First-principles data

aluminum antimonide (AlSb) in F-43m, (001) biaxial strain, ε = +1.5%
functional: r2SCAN
mean atomic volume: 30.0 A^3/atom
lab value: unstrained AlSb (F-43m): volume 28.86 Å³/atom (diffraction)

Ni3PbSbS2 in R-3m
functional: r2SCAN
crystallographic density D_x: 7.63 g/cm3
energy above the convex hull of competing phases: 70 meV/atom
energy of cohesion: 3.95 eV per atom
density of states at the Fermi level: 0.38 per eV per atom